Formula; Space group; Case; Functional; Remark; Result; experiment
CeLu2MgN4; Cmmm; (021) surface; DFT-r2SCAN; -; surface energy σ 1.01 J/m^2; -
CsSr4B3O9; Ama2, no. 40; -; DFT-r2SCAN; -; "Bader partial charge averaged over Cs sites 0.82 e; Bader partial charge averaged over Sr sites 1.63 e; Bader partial charge averaged over B sites 2.38 e; Bader partial charge averaged over O sites -1.61 e"; -
ZnBeP2; Cmcm, no. 63; (110) face; DFT-r2SCAN; -; surface energy σ 0.64 J/m^2; -
rock-salt GaTe; Fm-3m; +2.25% shear strain between [001] and [110]; v2-sregTM; -; "density of states within about 0.2 eV of the Fermi energy 0.420 states/eV per atom; average vF 10.74 10⁵ m/s"; -
ordered Ba0.5Sr0.5Sn3; R-3m, no. 166; -; DFT-r2SCAN; -; mean atomic volume 30.8 Å3/atom; -
Sn3Ge6Si5; R3m, no. 160; -; DFT-r2SCAN; -; ΔEf 0.10 eV atom⁻¹; -
AgLaSe2; Cc, no. 9; -; r2SCAN+rVV10; -; "E_hull 103 meV/atom; cohesive energy per atom 4.63 eV atom⁻¹; volumetric mass density 6.07 g/cm3"; -
Al3Na4Si3O12I; P-43n, no. 218; -; DFT-r2SCAN; -; "elastic stiffness constant C11 93.3 GPa; elastic stiffness constant C12 44.7 GPa; elastic stiffness constant C44 36.0 GPa"; -
Sr3Co2O7; I4/mmm; -; r2SCAN+U; metallic, and in good metals electrons carry most of the heat; "ratio of bulk modulus to shear modulus 1.80; longitudinal sound velocity 6.43 km/s; vt 3.63 km/s; Debye sound velocity vD 4.04 km/s; Debye temperature 520 K; theoretical minimum κL 1.4 W/(m K)"; -
LaCrO5H; P21/c, no. 14; -; DFT-r2SCAN; without LO-TO splitting; ω_max(Γ) 3719 cm-1; -
AgNi4La2Sb3; P-4m2, no. 115; -; DFT-r2SCAN; -; "real permittivity ε′ at 633 nm 1.6; imaginary dielectric function ε2(633 nm) 15"; -
PdIr4Y5; P4/mmm, no. 123; -; DFT-r2SCAN; -; "unscreened free-carrier plasma energy ħω_p 4.23 eV; smallest eigenvalue of the unscreened plasma frequency tensor 3.66 eV; energy of the lowest plasmon mode 11.31 eV; localised surface plasmon Q factor (−ε1/ε2) for 633 nm light 0.85; opaque-surface solar absorptance α_sol 37 %; fraction of daylight transmitted by a 10-nm-thick film 45 %"; -
B2 HfCo; Pm-3m; -; DFT-r2SCAN; -; mean atomic volume 15.9 Å3/atom; volume 15.84 Å³/atom (diffraction)
AlB2-type Zn2Sc; -; -; DFT-r2SCAN; -; ΔEf -0.41 eV atom⁻¹; -
Re2MgSr3N6; P-3m1, no. 164; -; DFT-r2SCAN; -; mean atomic volume 17.3 Å3/atom; -
Ni2La3; Fmmm, no. 69; -; DFT-HSE06; -; mean atomic volume 26.2 Å3/atom; -
Sn2Li5; R-3m, no. 166; -; DFT-r2SCAN; -; "pressure dependence ∂νi/∂P of the highest-frequency vibration 13.0 cm-1/GPa; mode Grüneisen parameter γ of the highest optical phonon 1.09; lowest mode Grüneisen parameter γi, excluding modes below 50 cm-1 0.9; incompressibility 31 GPa"; -
BBr3 (boron bromide); P63/m, no. 176; at 2 GPa; r2SCAN+D3(BJ); -; lowest optical phonon frequency at Γ (imaginary shown as negative) 44.89 cm-1; -
C8H36N4O16P4; P-1, no. 2; -; r2SCAN+rVV10; -; "C 2p electron count per atom (filled states) 3.0; centroid of the occupied C 2p PDOS (E_VBM = 0) -4.37 eV; H 1s electron count per atom (filled states) 0.5; centroid of the occupied H 1s PDOS (E_VBM = 0) -5.52 eV; P 3p electron count per atom (filled states) 1.3; centroid of the occupied P 3p PDOS (E_VBM = 0) -4.89 eV"; -
Ti6NiBi2; P-62m; -; DFT-r2SCAN; -; mean atomic volume 18.3 Å3/atom; -
Pd2VMg; P4/mmm, no. 123; -; DFT-r2SCAN; -; "V 3d electron count per atom (filled states) 3.8; occupied V 3d band centre relative to EF -1.59 eV; Pd 4d electron count per atom (filled states) 9.4; occupied Pd 4d band centre relative to EF -3.46 eV"; -
PuTl2RbI6; R3, no. 146; -; r2SCAN+U; -; magnetic moment on the plutonium atom 4.93 μ_B; -
NiThH3; Cmcm, no. 63; -; DFT-r2SCAN; -; "volumetric mass density 9.38 g/cm3; decomposition energy (negative if stable) 21 meV/atom; cohesive energy per atom 4.01 eV atom⁻¹; D(EF) 0.28 per eV per atom"; -
Sn4HfS8Se2; P3m1, no. 156; -; DFT-r2SCAN; doubtful: it includes the strain energy of another functional's geometry; ΔEf -0.74 eV atom⁻¹; -